Within r2SCAN+rVV10, hexagonal Pt$_{2}$Ge (10-10) on top of monoclinic MgGeO$_{3}$ (110) is found to have a shortest film–substrate distance of 1.92 Å and an interface dipole potential step ΔV of 0.58 eV.
Within r2SCAN, KCuTe in P6$_{3}$/mmc is found to have a cell parameter a of 4.442 Å, a cell length c of 10.06 Å, a crystallographic density D$_{x}$ of 4.449 g/cm^3 and a mean distance to the closest neighbouring atom of 2.907 Å. In experiments on it, a = 4.46 Å.
Rb$_{3}$CrNp$_{2}$S$_{6}$ in C2/m was studied in r2SCAN+rVV10, where its magnitude of the Cr spin magnetic moment with spin-orbit coupling equals 3.10 μ_B and its magnitude of the Np spin magnetic moment with spin-orbit coupling equals 3.43 μ_B.
Within r2SCAN+rVV10 shifted to the HSE06 gap, Gd$_{7}$RuI$_{12}$ in R-3 is found to have a static refractive index n(0) of 3.03, a high-frequency dielectric constant of 9.17, an index of refraction at 589 nm of 2.39, a zero-frequency electronic birefringence Δn(0) of 0.840, a birefringence at 589 nm of 0.322 and a direct-transition absorption onset at α = 1 × 10⁴ cm⁻¹ of 0.55 eV.
SmErIn2Se4 in P2/m was studied in r2SCAN+rVV10, where its out-of-plane hole effective mass (⊥ ab) equals 0.13 m_0, its hole effective mass along the b axis equals 0.36 m_0 and its a-axis hole effective mass equals 0.36 m_0.
Within r2SCAN+U, Ca$_{8}$Mn$_{6}$Ti$_{2}$O$_{23}$ in Pmm2 is found to have a Ca 3d partial density of states at the Fermi level per eV per Ca atom of 0.001, a Mn 3d partial density of states at the Fermi level per eV per Mn atom of 0.14, a Ti 3d partial density of states at the Fermi level per eV per Ti atom of 0.002 and an O 2p partial density of states at the Fermi level per eV per O atom of 0.016.
Within r2SCAN+U and HSE06, CaFe$_{2}$F$_{10}$ in Pc is found to have a highest polar LO phonon frequency of 764 cm-1.
Within r2SCAN, Pt$_{12}$AgSn$_{3}$ in P4/mmm is found to have a real dielectric function ε$_{1}$(633 nm) of -5.3 and an imaginary part of the relative permittivity at 633 nm of 34.
The (001) face of YGe in Pnma (outermost layer Y, subsurface Ge) was studied in r2SCAN, where its surface relaxation Δz of the outer Y atoms (relative to the slab center, outward positive) equals -0.11 Å.
H$_{i}$ in 2H-MoSeS in P6$_{3}$mc was studied in r2SCAN+rVV10 with HSE06 band edges, where its luminescence band width at 300 K for capture of a hole by the defect with charge 0 equals 0.19 eV.
The 193Ir nuclear gamma resonance (NGR) spectrum of Sr$_{2}$Ir$_{2}$Al in C2/c was studied in r2SCAN, where its isomeric shift of iridium referred to Ir metal equals 1.46 mm/s.
ZnIn$_{2}$Se$_{2}$S$_{2}$ in P1 was studied in r2SCAN+rVV10, where its stiffness matrix element C$_{44}$ equals 29.7 GPa, its stiffness matrix element C$_{55}$ equals 29.1 GPa, its stiffness matrix element C$_{66}$ equals 33.3 GPa, its stiffness matrix element C$_{14}$ equals 0.2 GPa, its stiffness matrix element C$_{15}$ equals 0.2 GPa and its stiffness matrix element C$_{16}$ equals 0.8 GPa.